First-principles data

Within r2SCAN+rVV10, Sr5Br8Cl2 (P4/n) (at 300 K) is found to have a cutoff frequency for 50% of the phonon heat transport of 30 1/cm and a cutoff frequency for 90% of the phonon heat transport of 94 1/cm.

Hf4Fe (I4/m) was studied in PBEsol, where its magnetization M equals 0.05 μB/atom.

Br substituting for Se in Cu2SiSe4 (I-42m) (1 in 20) was studied in PBEsol, where its DOS within ~0.4 eV of EF equals 0.626 states/eV per atom.

Within r2SCAN+rVV10, Lu2Si2O7 (C2/m) (at 4 GPa) is found to have a volume of 12.1 Å³/atom. Experiment gives Lu2Si2O7 (C2/m) at ambient pressure a volume of 12.51 Å³/atom (293 K, diffraction).

anti-B-sesquioxide-type Mg3N2 (C2/m) was studied in HSE06, where its unit-cell parameter a equals 13.22 Å, its lattice constant b equals 3.276 Å, its c-axis lattice parameter equals 8.062 Å, its D_calc equals 2.931 g/cm3, its avg. NN distance rNN equals 2.082 Å and its cell angle beta (conventional cell) equals 100.7 degrees. Experimentally, Mg3N2 (Mn2O3 type, Ia-3) has a density of 2.712 g/cm³.

Within r2SCAN shifted to the HSE06 gap, RbLiWO4 (Cc) is found to have a long-wavelength limit of the optical refractive index n∞ of 1.67, an optical dielectric constant of 2.79, a real refractive index (589 nm) of 1.69, a birefringence in the long-wavelength limit of 0.003, a birefringence at 589 nm of 0.003 and an Abbe number (νd) of 42.

titanium aluminide (101) on Ca3SnO (110) was studied in r2SCAN+rVV10, where its closest atomic contact across the interface equals 2.77 Å and its dipole-induced potential shift at the interface equals 2.12 eV.

Within r2SCAN, Sr2LaSbO6 (P21/c) (at 300 K) is found to have a cutoff frequency for 50% of the phonon heat transport of 53 1/cm and a cutoff frequency for 90% of the phonon heat transport of 173 1/cm.

Within r2SCAN+rVV10, Nb3Se4 (10-10) on Ag2BaSnSe4 (001) (remark: this method failed a lab check: work of separation) is found to have an ideal work of separation (W_sep) of 1.01 J m-2.

Within r2SCAN, BaGaGe (P63/mmc) is found to have a bulk elastic modulus of 46 GPa.

AgBiOS (P4/nmm) was studied in r2SCAN with spin–orbit coupling (remark: The undoped crystal's own electrons and holes change the coefficient by 10 μV/K or more up to 10¹⁸ per cm³ at 600 K and up to 10¹⁹ at 900 K, and the second set's often at heavier doping and lower temperature too. Those values, of which some even have their sign reversed, hang on the gap, and on giving electrons and holes the same relaxation time. r2SCAN usually makes a gap too narrow. HSE06 gives these bands a gap of 1.12 eV), where its thermoelectric power of the undoped crystal at 600 K with density-of-states scattering equals -557 μV K⁻¹ and its thermoelectric power of the undoped crystal at 900 K with density-of-states scattering equals -369 μV K⁻¹.

SmAsSe (P4/nmm) was studied in HSE06 (remark: 4f levels left out), where its theoretical electronic band gap equals 0.00 eV.

reidite (ZrSiO4) (I41/a) was studied in MS-PBEl, where its volume equals 10.0 Å³/atom. Experimentally, ZrSiO4 (I41/a) has a volume of 9.81 Å³/atom (diffraction).

Within HSE06+D3, TeSeO4 (P42/m) is found to have a formation energy of -0.81 eV atom⁻¹.

Within r2SCAN, Ca2Zn3GaGe4 (P-4m2) is found to have an optical reflectivity R at 450 nm of 56 %, an optical reflectivity R at 550 nm of 55 %, an optical reflectivity R at 633 nm of 57 % and an optical reflectivity R at 650 nm of 57 %.

USnBr6 (P-1) was studied in r2SCAN+rVV10, where its magnetization M equals 0.00 μB/atom.

C20H30N8O8 (P-1) was studied in r2SCAN+rVV10, where its electron effective mass m* along a direction tilted 18° from the reciprocal axis b* equals 8.5 m_e.

Within r2SCAN+rVV10, copper vanadium selenide (110) on silicon carbide (110) (F-43m) is found to have an ideal work of separation (W_sep) of 1.23 J m-2, a closest atomic contact across the interface of 1.94 Å and a dipole-induced potential shift at the interface of -0.828 eV.

Within r2SCAN with HSE06 band edges, N on the Ga site (NGa) in Ga2AlN3 (Imm2) is found to have a full width at half maximum of the emission band at 300 K for hole capture at charge 0 of 0.46 eV.

Within r2SCAN+rVV10, K3NaZr2Te6 (C2/m) is found to have an abs(CQ) for Zr of 3.66 MHz and a position of the highest-frequency peak in the zirconium NQR spectrum of 1.07 MHz.

amorphous Al63Si32Ti5 oxide was studied in r2SCAN+rVV10 (remark: a learned potential made the glass), where its harmonic lattice specific heat CV at 100 K equals 0.241 J g⁻¹ K⁻¹, its harmonic lattice specific heat CV at 150 K equals 0.404 J g⁻¹ K⁻¹, its harmonic lattice specific heat CV at 200 K equals 0.547 J g⁻¹ K⁻¹, its harmonic lattice specific heat CV at 250 K equals 0.665 J g⁻¹ K⁻¹, its harmonic lattice specific heat CV at 300 K equals 0.761 J g⁻¹ K⁻¹ and its harmonic lattice specific heat CV at 400 K equals 0.898 J g⁻¹ K⁻¹.

Within r2SCAN+U, Ruddlesden-Popper Sr3Co2O7 is found to have a mean net atomic charge of Sr from Bader analysis of 1.61 e, a mean net atomic charge of Co from Bader analysis of 1.75 e and a mean net atomic charge of O from Bader analysis of -1.19 e.

A vanadium-on-W substitution in Sr3W2O9 (C2/c) was studied in r2SCAN with HSE06 band edges (remark: further charges may be stable), where its transition level ε(-/2-) measured from the VBM equals 3.71 eV and its transition level ε(-/2-) measured down from the CBM equals 0.58 eV.

Within r2SCAN, MgIn2HfO6 (R3) (-4.5% axial strain in the [11-20] direction) is found to have an E_strain of 15.45 meV/atom and an applied uniaxial stress (σ > 0 for tension) of -8.650 GPa.

Within r2SCAN, LaSeF (P63/mmc) (calculated at 600 K) is found to have a size of cubic forces relative to harmonic forces in per cent for classical thermal motion of 21, a four-phonon share of heat-carrying phonon scattering in per cent of 22 and a percentage of κ_lat carried by phonon coherences of 5.

Within r2SCAN, Sr2RhCu3Sn4 (P-4m2) is found to have an imaginary part of the interband dielectric function at 3 eV of 9.1 and an imaginary part of the interband dielectric function at 5 eV of 6.5.

CaHfO3 (R-3) was studied in r2SCAN with spin–orbit coupling, where its valence-band spin splitting equals 0.00 meV, its valence-band spin-splitting strength αv equals 0.00 eV Å, its magnitude of the conduction-band spin splitting equals 0.00 meV and its k-linear conduction-band spin-splitting coefficient equals 0.00 eV Å.

HfIrPd2 (P4/mmm) was studied in r2SCAN, where its absorptive part ε2 of the interband dielectric function averaged from 800 to 2500 nm equals 21.

Within r2SCAN, BaRh2Ga2 (Fddd) is found to have a ρλ along the worst axis of 375 ×10⁻¹⁶ Ω m².

Sr3Mg2Au4 (C2/m) was studied in r2SCAN, where its volume equals 26.3 Å³/atom.

Within PBEsol, BaZnSn (C2/m) is found to have a ⟨dNN⟩ (Sn site, 4-fold coordination) of 2.927 Å.

MgAl2SnS5 (P-3m1) was studied in r2SCAN+rVV10, where its theoretical electronic band gap equals 0.81 eV.